DFT results

Ga6P5As (space group R3), Al replacing Ga (Al_Ga) (site 3 of 4), 1 out of 12 / SevenNet-0+D3(BJ) (machine-learned potential) / ΔE_sub -0.42 eV
CdBr2Cl4 (space group P2/m) / GGA-PBE / crystal density 2.97 g cm⁻³ / E_compound − E_competing phases 62 meV atom⁻¹ / cohesive energy per atom 1.79 eV/atom
zincblende zinc selenide (space group F-43m), uniaxial strain ε = -0.8% along [001] / PET-OMat-S (machine-learned potential) / average κL at room temperature 15.75 W/(m K) / lattice thermal conductivity perpendicular to the c axis at room temperature 15.70 W/(m K) / κph ∥ c at room temperature 15.86 W/(m K) / average lattice thermal conductivity of the isotopically pure crystal at room temperature 16.57 W/(m K) [measured: unstrained ZnSe (F-43m): thermal conductivity = 19 W/(m K) (300 K); unstrained ZnSe (cubic, F-43m): thermal conductivity = 18 W/(m K) (single crystal)]
As2Te3 (arsenic telluride) (space group C2/m), two-dimensional structure, 1 ML / PBE+D3(BJ) / cleavage energy 0.56 J/m^2
niobium rhenium silicide (NbReSi) (space group P-62m) / GGA-PBEsol / crystal density 11.60 g cm⁻³ / DOS at EF 0.76 per eV per atom
Ti2HfCN2 (space group P3m1) / GGA-PBEsol / bulk modulus 276 GPa
copper manganese iodide (Cu2MnI4) (space group I-42m) / r2SCAN+U+rVV10 / volume 31.3 Å³ per atom
RbLuF4 (space group Cmcm) / r²SCAN / crystal density 4.65 g cm⁻³ / E_compound − E_competing phases 51 meV atom⁻¹ / cohesive energy per atom 5.34 eV/atom
Ag2MgGeS4 (space group Aem2) / HSE / calculated band-gap energy 1.91 eV
U3Si5B7 (space group Pm) / r²SCAN (remark: the magnetic order is undecided) / net spin moment 0.00 μ_B/atom
UON (space group Pnma) / HSE / calculated band-gap energy 1.72 eV
cubic zinc sulfide, uniaxial ε_[111] = +1.5%, ε⊥ = 0 / HSE06@PBE / calculated band-gap energy 3.31 eV [measured: unstrained ZnS (sphalerite, F-43m): band gap = 3.6 eV]
thorium chromium silicide (ThCr2Si2) (space group I4/mmm) / GGA-PBE / net spin moment 0.00 μ_B/atom
ZrPI (space group C2/m) / rev-vdW-DF2 / volume 27.2 Å³ per atom
BaIrBi (space group P213) / r²SCAN / volume 31.4 Å³ per atom
sodium germanide (NaGe2) (space group P-3m1) / PET-OMAD-S (machine-learned potential) / lowest ω_opt(Γ) (< 0 if imaginary) 120.7 1/cm